First-principles data

crystal & space group & system & method & atomic volume [Å^3/atom] & observed \\
\hline
hexagonal TiZnO$_{3}$ & - & - & r2SCAN & 10.3 & - \\
Ru$_{5}$TaTi$_{6}$ & Immm, no. 71 & - & r2SCAN & 14.8 & - \\
Sn$_{3}$ZnCa$_{2}$ & P6$_{3}$/mmc, no. 194 & - & r2SCAN & 27.6 & - \\
CuPd$_{3}$Ca$_{4}$ & Pmm2, no. 25 & - & r2SCAN & 23.4 & - \\
ZnTi$_{2}$Zr$_{3}$ & P4/mmm, no. 123 & - & vdW-DF-cx & 19.1 & - \\
Tc$_{2}$ScU & P4/mmm, no. 123 & - & r2SCAN & 18.0 & - \\
Ti$_{6}$O & P$\bar{3}$1c, no. 163 & +2.4% biaxial strain parallel to (10$\bar{1}$0) & SevenNet-0 (machine-learned potential) & 15.5 & unstrained Ti6O (P-31c): volume = 15.49 Å³/atom (diffraction) \\
Si$_{2}$GeO$_{6}$ & C2, no. 5 & - & r2SCAN & 12.9 & - \\
BaVO3(IO3) & P1 & - & r2SCAN & 15.9 & - \\
ZnPdMgSc & F$\bar{4}$3m, no. 216 & - & r2SCAN & 17.2 & - \\
PtRh$_{4}$Nb$_{5}$ & P4/mmm, no. 123 & - & r2SCAN & 15.7 & - \\
Y$_{4}$Se$_{5}$S & C2/m, no. 12 & - & r2SCAN+rVV10 & 27.8 & - \\